Simulation summary

## CdZnSe2 (Pnma)
r2SCAN+rVV10 shifted to the HSE06 gap results
refractive index along the a axis at 589 nm: 2.85
refractive index along the b axis at 589 nm: 2.99
RI at 589 nm (along c): 2.94

## K2Tl2IrO6 (C2/m)
r²SCAN results
iridium site moment: 0.51 Bohr magnetons

## marokite-type trimanganese tetraoxide
PBEsol+DMFT at 600 K results
magnetic-ion contribution to the states at the poorer edge of the DMFT gap (0 if there is no gap or a wide band sets it): 60 %
DMFT average long-lived local moment per Mn atom: 4.21 Bohr magnetons

## SrOCl (C2/m)
MACE-MPA-0+D3(BJ) (machine-learned potential) results
lowest zone-centre optic mode frequency (negative when imaginary): 97.37 1/cm

## SrAg2As2 (P4/nmm)
r²SCAN results
C_abs/V of a small sphere in water (400–700 nm): 18 μm²/μm³
C_abs/V of a small sphere in water (700–1350 nm): 9.5 μm²/μm³

## Y3AuC (Pnma)
r²SCAN results
ε″ (interband, 0.5 eV): 49
ε″ (interband, 0.75 eV): 25
ε″ (interband, 1 eV): 16
ε″ (interband, 1.25 eV): 13
ε″ (interband, 1.5 eV): 14
ε″ (interband, 2 eV): 14

## SrNiNpS3 (Cmcm)
r²SCAN results
ΔE_hull: 21 meV/atom
crystal binding energy relative to isolated atoms: 5.08 eV/atom
ρ: 6.21 g/cm^3
spin-orbit-corrected formation energy per atom: -1.784 eV/atom

## Sc8Fe2Pd (C2/m)
r²SCAN results
E_form: -0.07 eV/atom

## SrMg2Pd3 (P6/mmm)
r²SCAN results
elastic stiffness C11: 122 GPa
elastic stiffness C12: 45.5 GPa
elastic stiffness C13: 52.7 GPa
elastic stiffness C33: 145 GPa
elastic stiffness C44: 32.7 GPa

## Cu2FeSiS4 (Pmn21), at 300 K
r²SCAN results
median mean free path Λ of thermal energy carriers: 150 nm
v_median of heat-carrying phonons: 2.7 km s⁻¹
median τ_ph (heat carriers): 43 ps

## tellurium trioxide (R-3c)
DD-RSH-CAM results
calculated widest gap in the density of states around E_F: 3.902 eV
calculated HOMO-LUMO gap: 3.902 eV
experiment: band gap 3.1 eV (reanalysis of a published diffuse reflectance spectrum)

## MoRe4C3 (P-6m2), (10-12) surface
r²SCAN results
surface formation energy: 3.79 J m-2